Simulation summary

ScBi2 intermetallic (I4/mmm)
functional: r2SCAN+rVV10
remark: metallic, and in good metals electrons carry most of the heat
bulk-to-shear modulus ratio: 1.40
speed of sound (longitudinal): 2.80 km s⁻¹
transverse speed of sound: 1.70 km s⁻¹
Debye-averaged speed of sound: 1.87 km s⁻¹
T_Debye: 184 K
minimal lattice thermal conductivity (k_min): 0.38 W m⁻¹ K⁻¹

Ti6PdZn (Pm-3)
functional: r2SCAN
remark: metallic, and in good metals electrons carry most of the heat
bulk-to-shear modulus ratio: 2.51
speed of sound (longitudinal): 5.73 km s⁻¹
transverse speed of sound: 2.92 km s⁻¹
Debye-averaged speed of sound: 3.28 km s⁻¹
T_Debye: 386 K
minimal lattice thermal conductivity (k_min): 1.0 W m⁻¹ K⁻¹

magnesium tantalum nitride (Mg2TaN3) (Cmc21)
functional: r2SCAN
bulk-to-shear modulus ratio: 2.26
speed of sound (longitudinal): 6.02 km s⁻¹
transverse speed of sound: 3.17 km s⁻¹
Debye-averaged speed of sound: 3.55 km s⁻¹
T_Debye: 447 K
minimal lattice thermal conductivity (k_min): 1.2 W m⁻¹ K⁻¹

SrZnAsO5H (P212121)
functional: r2SCAN
bulk-to-shear modulus ratio: 1.88
speed of sound (longitudinal): 5.25 km s⁻¹
transverse speed of sound: 2.93 km s⁻¹
Debye-averaged speed of sound: 3.26 km s⁻¹
T_Debye: 425 K
minimal lattice thermal conductivity (k_min): 1.2 W m⁻¹ K⁻¹

Sc3Pt4Al7 intermetallic (C2/m)
functional: r2SCAN
remark: metallic, and in good metals electrons carry most of the heat
bulk-to-shear modulus ratio: 2.76
speed of sound (longitudinal): 5.01 km s⁻¹
transverse speed of sound: 2.48 km s⁻¹
Debye-averaged speed of sound: 2.78 km s⁻¹
T_Debye: 322 K
minimal lattice thermal conductivity (k_min): 0.84 W m⁻¹ K⁻¹

Zn2TeS (P-4m2)
functional: r2SCAN
bulk-to-shear modulus ratio: 2.09
speed of sound (longitudinal): 4.45 km s⁻¹
transverse speed of sound: 2.40 km s⁻¹
Debye-averaged speed of sound: 2.68 km s⁻¹
T_Debye: 277 K
minimal lattice thermal conductivity (k_min): 0.62 W m⁻¹ K⁻¹

Ca3La2Ir2 intermetallic (C2/m)
functional: r2SCAN
remark: metallic, and in good metals electrons carry most of the heat
bulk-to-shear modulus ratio: 1.87
speed of sound (longitudinal): 3.17 km s⁻¹
transverse speed of sound: 1.77 km s⁻¹
Debye-averaged speed of sound: 1.97 km s⁻¹
T_Debye: 189 K
minimal lattice thermal conductivity (k_min): 0.39 W m⁻¹ K⁻¹

lanthanum manganese iridium silicide (La2MnIr3Si4) (P-4m2)
functional: r2SCAN
remark: metallic, and in good metals electrons carry most of the heat
bulk-to-shear modulus ratio: 2.67
speed of sound (longitudinal): 4.81 km s⁻¹
transverse speed of sound: 2.40 km s⁻¹
Debye-averaged speed of sound: 2.69 km s⁻¹
T_Debye: 307 K
minimal lattice thermal conductivity (k_min): 0.78 W m⁻¹ K⁻¹

C9H14O3 (P-1)
functional: r2SCAN+rVV10
bulk-to-shear modulus ratio: 2.45
speed of sound (longitudinal): 3.97 km s⁻¹
transverse speed of sound: 2.04 km s⁻¹
Debye-averaged speed of sound: 2.29 km s⁻¹
T_Debye: 333 K
minimal lattice thermal conductivity (k_min): 1.1 W m⁻¹ K⁻¹

RuPd7 (Fm-3m)
functional: r2SCAN
remark: metallic, and in good metals electrons carry most of the heat
bulk-to-shear modulus ratio: 3.50
speed of sound (longitudinal): 4.66 km s⁻¹
transverse speed of sound: 2.12 km s⁻¹
Debye-averaged speed of sound: 2.39 km s⁻¹
T_Debye: 289 K
minimal lattice thermal conductivity (k_min): 0.82 W m⁻¹ K⁻¹

GeIrS (P21/c)
functional: r2SCAN
bulk-to-shear modulus ratio: 1.60
speed of sound (longitudinal): 5.40 km s⁻¹
transverse speed of sound: 3.15 km s⁻¹
Debye-averaged speed of sound: 3.50 km s⁻¹
T_Debye: 408 K
minimal lattice thermal conductivity (k_min): 1.0 W m⁻¹ K⁻¹

hafnium chromium carbide (Hf2Cr2C3) (C2/m)
functional: r2SCAN
remark: metallic, and in good metals electrons carry most of the heat
bulk-to-shear modulus ratio: 1.31
speed of sound (longitudinal): 6.19 km s⁻¹
transverse speed of sound: 3.80 km s⁻¹
Debye-averaged speed of sound: 4.20 km s⁻¹
T_Debye: 549 K
minimal lattice thermal conductivity (k_min): 1.5 W m⁻¹ K⁻¹

terbium copper antimonide (Tb3Cu3Sb4) (I-43d)
functional: r2SCAN
bulk-to-shear modulus ratio: 1.49
speed of sound (longitudinal): 4.25 km s⁻¹
transverse speed of sound: 2.53 km s⁻¹
Debye-averaged speed of sound: 2.80 km s⁻¹
T_Debye: 298 K
minimal lattice thermal conductivity (k_min): 0.66 W m⁻¹ K⁻¹

potassium chromium uranium sulfide (K2Cr2US6) (C2/m)
functional: r2SCAN
bulk-to-shear modulus ratio: 1.88
speed of sound (longitudinal): 4.38 km s⁻¹
transverse speed of sound: 2.44 km s⁻¹
Debye-averaged speed of sound: 2.72 km s⁻¹
T_Debye: 281 K
minimal lattice thermal conductivity (k_min): 0.62 W m⁻¹ K⁻¹

La8Ti intermetallic (I4/mmm)
functional: r2SCAN
remark: metallic, and in good metals electrons carry most of the heat
bulk-to-shear modulus ratio: 1.76
speed of sound (longitudinal): 2.71 km s⁻¹
transverse speed of sound: 1.54 km s⁻¹
Debye-averaged speed of sound: 1.71 km s⁻¹
T_Debye: 156 K
minimal lattice thermal conductivity (k_min): 0.30 W m⁻¹ K⁻¹

FeSiO3 orthopyroxene
functional: r2SCAN+U
bulk-to-shear modulus ratio: 1.72
speed of sound (longitudinal): 6.45 km s⁻¹
transverse speed of sound: 3.69 km s⁻¹
Debye-averaged speed of sound: 4.10 km s⁻¹
T_Debye: 549 K
minimal lattice thermal conductivity (k_min): 1.6 W m⁻¹ K⁻¹
observed: longitudinal speed of sound 6.524 km/s (295 K, Voigt-Reuss-Hill average of measured elastic constants), transverse speed of sound 3.72 km/s (orthoferrosilite, 298 K, Voigt-Reuss-Hill average), mean speed of sound 4.026 km/s (measured elastic constants), Debye temperature 540 K (single crystal, from elastic constants, mean sound speed from measured single-crystal elastic constants)

C10H11NO4S (P-1)
functional: r2SCAN+rVV10
bulk-to-shear modulus ratio: 2.14
speed of sound (longitudinal): 3.19 km s⁻¹
transverse speed of sound: 1.71 km s⁻¹
Debye-averaged speed of sound: 1.91 km s⁻¹
T_Debye: 266 K
minimal lattice thermal conductivity (k_min): 0.80 W m⁻¹ K⁻¹

ordered Cr2Se1.5S1.5 (R3)
functional: r2SCAN
bulk-to-shear modulus ratio: 1.36
speed of sound (longitudinal): 5.24 km s⁻¹
transverse speed of sound: 3.19 km s⁻¹
Debye-averaged speed of sound: 3.53 km s⁻¹
T_Debye: 396 K
minimal lattice thermal conductivity (k_min): 0.92 W m⁻¹ K⁻¹

zirconium copper aluminum germanide (Zr3CuAl3Ge2) (P-62m)
functional: r2SCAN
remark: metallic, and in good metals electrons carry most of the heat
bulk-to-shear modulus ratio: 1.75
speed of sound (longitudinal): 6.11 km s⁻¹
transverse speed of sound: 3.48 km s⁻¹
Debye-averaged speed of sound: 3.87 km s⁻¹
T_Debye: 448 K
minimal lattice thermal conductivity (k_min): 1.1 W m⁻¹ K⁻¹

Sr3LaPd4 intermetallic (P4/mmm)
functional: r2SCAN
remark: metallic, and in good metals electrons carry most of the heat
bulk-to-shear modulus ratio: 2.38
speed of sound (longitudinal): 3.36 km s⁻¹
transverse speed of sound: 1.75 km s⁻¹
Debye-averaged speed of sound: 1.95 km s⁻¹
T_Debye: 198 K
minimal lattice thermal conductivity (k_min): 0.44 W m⁻¹ K⁻¹

CaK3HAs2O8 (C2/m)
functional: r2SCAN
bulk-to-shear modulus ratio: 1.81
speed of sound (longitudinal): 5.36 km s⁻¹
transverse speed of sound: 3.02 km s⁻¹
Debye-averaged speed of sound: 3.36 km s⁻¹
T_Debye: 404 K
minimal lattice thermal conductivity (k_min): 1.0 W m⁻¹ K⁻¹

Zn2Ag2TeO6 (C2/m)
functional: r2SCAN
bulk-to-shear modulus ratio: 3.10
speed of sound (longitudinal): 4.21 km s⁻¹
transverse speed of sound: 2.00 km s⁻¹
Debye-averaged speed of sound: 2.25 km s⁻¹
T_Debye: 279 K
minimal lattice thermal conductivity (k_min): 0.79 W m⁻¹ K⁻¹

Li6NdB3O9 (P21/c)
functional: r2SCAN
bulk-to-shear modulus ratio: 2.04
speed of sound (longitudinal): 6.56 km s⁻¹
transverse speed of sound: 3.57 km s⁻¹
Debye-averaged speed of sound: 3.99 km s⁻¹
T_Debye: 546 K
minimal lattice thermal conductivity (k_min): 1.6 W m⁻¹ K⁻¹

scandium copper silicide (Sc2Cu2Si3) (Cmcm)
functional: r2SCAN
remark: metallic, and in good metals electrons carry most of the heat
bulk-to-shear modulus ratio: 1.48
speed of sound (longitudinal): 7.14 km s⁻¹
transverse speed of sound: 4.26 km s⁻¹
Debye-averaged speed of sound: 4.71 km s⁻¹
T_Debye: 565 K
minimal lattice thermal conductivity (k_min): 1.4 W m⁻¹ K⁻¹

BaNi2Al3 intermetallic (Cmcm)
functional: r2SCAN
remark: metallic, and in good metals electrons carry most of the heat
bulk-to-shear modulus ratio: 1.73
speed of sound (longitudinal): 5.54 km s⁻¹
transverse speed of sound: 3.17 km s⁻¹
Debye-averaged speed of sound: 3.52 km s⁻¹
T_Debye: 400 K
minimal lattice thermal conductivity (k_min): 0.96 W m⁻¹ K⁻¹

Mn2Al intermetallic (I4/mmm)
functional: r2SCAN
remark: metallic, and in good metals electrons carry most of the heat
bulk-to-shear modulus ratio: 1.14
speed of sound (longitudinal): 5.80 km s⁻¹
transverse speed of sound: 3.69 km s⁻¹
Debye-averaged speed of sound: 4.06 km s⁻¹
T_Debye: 507 K
minimal lattice thermal conductivity (k_min): 1.3 W m⁻¹ K⁻¹

Mg4Ag3Bi intermetallic (R-3m)
functional: r2SCAN
remark: metallic, and in good metals electrons carry most of the heat
bulk-to-shear modulus ratio: 2.96
speed of sound (longitudinal): 3.52 km s⁻¹
transverse speed of sound: 1.70 km s⁻¹
Debye-averaged speed of sound: 1.91 km s⁻¹
T_Debye: 207 K
minimal lattice thermal conductivity (k_min): 0.51 W m⁻¹ K⁻¹

scandium platinum boride (Sc2Pt6B) (R-3m)
functional: r2SCAN
remark: metallic, and in good metals electrons carry most of the heat
bulk-to-shear modulus ratio: 7.48
speed of sound (longitudinal): 4.04 km s⁻¹
transverse speed of sound: 1.36 km s⁻¹
Debye-averaged speed of sound: 1.55 km s⁻¹
T_Debye: 186 K
minimal lattice thermal conductivity (k_min): 0.61 W m⁻¹ K⁻¹

silver copper fluoride (AgCu4F7) (Imm2)
functional: r2SCAN
bulk-to-shear modulus ratio: 2.93
speed of sound (longitudinal): 3.93 km s⁻¹
transverse speed of sound: 1.91 km s⁻¹
Debye-averaged speed of sound: 2.14 km s⁻¹
T_Debye: 275 K
minimal lattice thermal conductivity (k_min): 0.80 W m⁻¹ K⁻¹

Ti2CrPt intermetallic (Fm-3m)
functional: r2SCAN
remark: metallic, and in good metals electrons carry most of the heat
bulk-to-shear modulus ratio: 2.50
speed of sound (longitudinal): 5.61 km s⁻¹
transverse speed of sound: 2.86 km s⁻¹
Debye-averaged speed of sound: 3.21 km s⁻¹
T_Debye: 392 K
minimal lattice thermal conductivity (k_min): 1.1 W m⁻¹ K⁻¹

VMo15 intermetallic (Cmmm)
functional: r2SCAN
remark: metallic, and in good metals electrons carry most of the heat
bulk-to-shear modulus ratio: 2.19
speed of sound (longitudinal): 6.58 km s⁻¹
transverse speed of sound: 3.50 km s⁻¹
Debye-averaged speed of sound: 3.91 km s⁻¹
T_Debye: 467 K
minimal lattice thermal conductivity (k_min): 1.2 W m⁻¹ K⁻¹

Cr2MnGeS6 (R3)
functional: r2SCAN
bulk-to-shear modulus ratio: 1.78
speed of sound (longitudinal): 6.36 km s⁻¹
transverse speed of sound: 3.60 km s⁻¹
Debye-averaged speed of sound: 4.01 km s⁻¹
T_Debye: 458 K
minimal lattice thermal conductivity (k_min): 1.1 W m⁻¹ K⁻¹